First-principles data

## InGa3Al4N8 in P3m1, +2.25% uniaxial strain along [0001], other dimensions held
DFT (PBEsol) results
calculated E_gap: 1.1 eV

## LuYS3 in Cmcm, No. 63
hybrid DFT (HSE06) results
calculated E_gap: 1.6 eV

## K2Li2PaSe4 in C2/m, No. 12
hybrid DFT (HSE06) results
calculated E_gap: 2.2 eV

## Rb2(O2)Br in C2/m, No. 12
hybrid DFT (HSE06) results
calculated E_gap: 2.8 eV

## YOF in F-43m, No. 216, in the LaOF lattice
hybrid DFT (HSE06) results
calculated E_gap: 6.2 eV
observed: unstrained YOF (R-3m): band gap 7.2 eV (powder)

## TaV2C2 in R-3m
DFT (r2SCAN) results
calculated E_gap: 0.0 eV

## CaAl2As2 in R-3m, No. 166, shear strain of +1.8% between the [1-100] and [11-20] directions
CAM-B3LYP results
calculated E_gap: 3.3 eV

## Ti5Pd6Cu in Immm, No. 71
DFT (r2SCAN) results
calculated E_gap: 0.0 eV

## PtSe2F in P-1, No. 2
r2SCAN+rVV10 results
calculated E_gap: 0.3 eV

## AgPt2S4 in Fd-3m
hybrid DFT (HSE06) results
calculated E_gap: 0.0 eV

## Lu2Ge2O7 in C2/m
GW (G₀W₀@r2SCAN) results
calculated E_gap: 6.6 eV

## Al3As2Sb in Imm2, No. 44, (010)-plane biaxial strain: +3%
M08-HX results
calculated E_gap: 3.6 eV